DFT results

Q: What does HSE06 give for Rb2NaAlSb2 [Ibam, no. 72]?
A: The theoretical direct band gap is 1.88 eV, the theoretical band gap including spin-orbit coupling is 1.60 eV and the theoretical direct band gap with SOC is 1.82 eV.

Task: estimate the the study of doping limits (r²SCAN, against HSE06's band edges) result for CsGaSe2-mC64.
Answer: lowest Fermi level attainable by p-type doping, referenced to the VBM -0.12 eV and n-type doping limit below the conduction band minimum 0.05 eV

Q: What does r2SCAN give for CrRh3 [Pm-3m, no. 221] (calculated at 300 K)?
A: The third-order force as a percentage of the second-order force for classical thermal displacements is 14, the four-phonon percentage of the total scattering rate of heat-carrying phonons is 18 and the percentage contribution of tunneling to thermal conductivity is 1.

Task: estimate the PET-OMat-S (machine-learned potential) result for CrSi2 [Fddd].
Answer: incompressibility 196 GPa
As measured, CrSi2 (P6222) has a bulk modulus of 172 GPa (single crystal).

Q: What does HSE06+SOC give for 3R-MoSeS [R3m]?
A: The intrinsic Seebeck coefficient at 900 K with DOS scattering is 618 μV K⁻¹.

Task: estimate the B1WC result for Re substituting for Sn in alpha-SnS (1 in 16) (remark: doubtful).
Answer: theoretical widest DOS gap near the Fermi level EF 0.756 eV and theoretical E_gap (HOMO-LUMO) 0.756 eV
In the lab, undoped SnS (herzenbergite, Pnma) shows a band gap of 1.1 eV (indirect).

Q: What does r²SCAN+rVV10 give for melt-quenched amorphous Si0.72Ca0.17Y0.11OxNy (N/(N+O) = 0.33) (remark: a learned potential made the glass; this method failed its lab check; its conductivities tend to be low)?
A: The thermal conductivity (Allen-Feldman, 300 K) is 0.838 W/m-K and the α(300 K) is 0.427 mm²/s.

Q: What does r2SCAN give for NdPt [Pnma, no. 62]?
A: The shear modulus μ is 31.5 GPa, the modulus of elasticity is 85.6 GPa, the Poisson ratio (ν) is 0.36, the density is 11.7 g/cm3, the bulk modulus of elasticity is 100 GPa and the A^U is 0.34.

Q: What does SCAN give for Cs2HfCl4Br2 [C2/m, no. 12]?
A: The theoretical Eg (direct) is 4.141 eV.

Q: What does r2SCAN give for Ca4LaZn5 [P4/mmm, no. 123]?
A: The Ca 3d PDOS at EF (states/eV/Ca atom) is 0.61, the La 5d PDOS at EF (states/eV/La atom) is 1.29, the La 4f PDOS at EF (states/eV/La atom) is 0.16 and the Zn 3d PDOS at EF (states/eV/Zn atom) is 0.007.

Task: estimate the r2SCAN result for Y3Au4Ga2 [C2/m, no. 12].
Answer: worst-axis ρ0λ 24.8 ×10⁻¹⁶ Ω m²

Task: estimate the r²SCAN+rVV10 result for Mn2Se3S [Pm, no. 6] (calculated at 600 K) (remark: metallic, and in good metals electrons carry most of the heat; the lattice part leaves out scattering by electrons, so may be too high).
Answer: lattice thermal conductivity along the a axis 9.6 W/m-K, κL along b 11 W/m-K and lattice thermal conductivity along the c axis 0.89 W/m-K

Task: estimate the rSCAN result for MgZrIn [P4/nmm, no. 129].
Answer: mean atomic volume 22.6 Å^3/atom

Q: What does LDA give for MgPtPd2 [P4/mmm, no. 123] (ε_biax = -1% in the (001) plane)?
A: The mean atomic volume is 14.5 Å^3/atom.

Q: What does HSE06 give for LiAlSiS4 [I-4]?
A: The theoretical direct band gap is 4.61 eV.

Task: estimate the r²SCAN+rVV10 shifted to the HSE06 gap result for InGaSe3 [C2/m, no. 12].
Answer: RI (long-wavelength limit) 2.80, ε_inf 7.83, real refractive index (589 nm) 3.29, birefringence in the long-wavelength limit 0.226, optical birefringence at 589 nm 0.569 and photon energy hν at the 1 per micron onset of direct absorption 1.60 eV

Task: estimate the r²SCAN+SOC result for Sr4Sb2N [I4/mmm, no. 139].
Answer: mL(N) with spins along the a direction -0.004 μ_B

Task: estimate the r²SCAN+rVV10 result for β-palladous chloride [R-3, no. 148].
Answer: mean atomic volume 22.8 Å^3/atom
Measurements on PdCl2 (Pnnm) find a volume of 23.33 Å³/atom (diffraction).

Task: estimate the r²SCAN+rVV10 shifted to the HSE06 gap result for C8H16N4S2 [C2/c, no. 15].
Answer: theoretical energy difference ΔE (absorption onset minus band gap) 0.05 eV, photon energy hν at the 10 per micron onset of direct absorption 3.92 eV, direct optical absorption coefficient α at λ = 589 nm 0.00 per μm and maximum theoretical PV efficiency for a 0.5-micrometer-thick absorber (direct absorption only) 5.9 %

Task: estimate the r²SCAN+rVV10 with HSE06 band edges result for As_S in Se2S [C2, no. 5] (at the chemical potential limit most favorable to the defect).
Answer: formation energy with the Fermi level at midgap 0.66 eV

Task: estimate the PBEsol result for BaCaLaNbO6 [I-4].
Answer: mean atomic volume 14.9 Å^3/atom

Q: What does r2SCAN give for Ge3Sn [R-3m, no. 166] (remark: metallic, and in good metals electrons carry most of the heat; the lattice part leaves out scattering by electrons, so may be too high)?
A: The lowest ω_opt(Γ) (< 0 if imaginary) is 40.45 cm-1, the lattice thermal conductivity at 300 K, averaged over x, y and z is 23.36 W/m-K, the phonon thermal conductivity κph in the plane normal to c at 300 K is 25.61 W/m-K, the κL,c(300 K) is 18.88 W/m-K and the directionally averaged lattice thermal conductivity at 300 K without isotope scattering is 25.58 W/m-K.

Task: estimate the PET-MAD-S 1.6 (machine-learned potential) result for the In2Al3Sb5 (100) surface [I-4m2, no. 119] (6.7-Å-thick slab).
Answer: surface energy γ 0.59 J/m^2

Q: What does r2SCAN give for Pd7InTe2 [I4/mmm, no. 139]?
A: The reflectance at 450 nm is 52 %, the reflectance at 550 nm is 59 %, the reflectance at 633 nm is 66 % and the reflectance at 650 nm is 67 %.

Q: What does r²SCAN+rVV10 give for KTlSrCl6 [P-31c, no. 163]?
A: The EFG Vzz (K) is 0.27 ×10²¹ V/m², the K-site field-gradient asymmetry parameter is 0.00, the K quadrupolar coupling constant CQ (absolute value) is 0.399 MHz, the maximum potassium nuclear quadrupole resonance (NQR) frequency is 0.200 MHz, the EFG Vzz (Tl) is 0.164 ×10²¹ V/m² and the Tl-site field-gradient asymmetry parameter is 0.00.

Q: What does r²SCAN+U give for CoPtO3 [R-3, no. 148]?
A: The mean atomic volume is 10.8 Å^3/atom.

Task: estimate the HSE06 result for the (101) surface of Ba2CaWN4 [Fddd] (ending in Ba over Ca, from the bulk band edges).
Answer: VBM depth below vacuum 2.39 eV

Task: estimate the r2SCAN result for the MgZnTeSe (11-20) surface [P3m1, no. 156].
Answer: VBM depth below vacuum 5.71 eV

Q: What does BEEF-vdW give for CaMg6Lu [P-6m2, no. 187] (remark: without LO-TO splitting)?
A: The highest-frequency Γ mode without LO–TO splitting is 235 cm-1.

Task: estimate the r2SCAN result for Ti2VAl [Cmcm, no. 63].
Answer: Ti 3d PDOS at EF (states/eV/Ti atom) 0.66, V 3d PDOS at EF (states/eV/V atom) 0.56 and Al 3p PDOS at EF (states/eV/Al atom) 0.12

Q: What does r²SCAN+rVV10 with HSE06 band edges give for V_Sn in MgHgSn2P4 [I-4, no. 82] (Wyckoff position 2d (0, 0.5, 0.75))?
A: The zero-phonon energy for electron capture at a centre of charge +1 is 1.04 eV, the E_rel (e⁻ capture at q = +1) is 0.17 eV, the mean energy of the phonons coupled to electron capture by a center of charge +1 is 34 meV, the lower bound on the Huang–Rhys factor S for electron capture in charge state +1 is 4.9, the classical NMP barrier (e⁻ capture, initial charge state +1) is 1.14 eV and the emission peak energy for radiative electron capture in charge state +1 is 0.87 eV.

Q: What does optB86b-vdW give for matlockite-type BaClF [P4/nmm]?
A: The shear modulus of a randomly oriented polycrystal is 21.0 GPa, the Young's modulus of a randomly oriented polycrystal is 55.0 GPa, the ν_iso is 0.307, the C11 is 77.0 GPa, the C12 is 27.7 GPa and the C13 is 37.8 GPa.
When BaClF (P4/nmm) is measured, the C11 is 71.9 GPa (sound velocities), the C12 is 28.2 GPa (sound velocities) and the C13 is 31.9 GPa (sound velocities).